formula	space group	case	theory	remark	result	experimental value
trigonal Lu2CBr2	P-3m1	-	r2SCAN with spin–orbit coupling	-	r2SCAN gap with the coupling 1.05 eV	-
rhombohedral barium bismuth oxide	-	-	PET-MAD-S 1.6 (machine-learned potential)	-	volume 16.5 Å³ per atom	volume = 16.52 Å³/atom (diffraction)
pyrite-type SiN2	-	Ge substitutional on Si	the study of a defect (r2SCAN, against HSE06's band edges)	-	defect's formation energy in mid-gap, under the growth that favours it 0.15 eV	-
triclinic Sc2SiO4(CO3)	P-1	p-type transport	r2SCAN with spin–orbit coupling	The holes are so heavy that they may hop rather than move in bands, which the calculation assumes	highest power factor over relaxation time (300 K) 9.5 ×10¹⁰ W/(m K² s); highest power factor over relaxation time (600 K) 10 ×10¹⁰ W/(m K² s); highest power factor over relaxation time (900 K) 9.5 ×10¹⁰ W/(m K² s)	-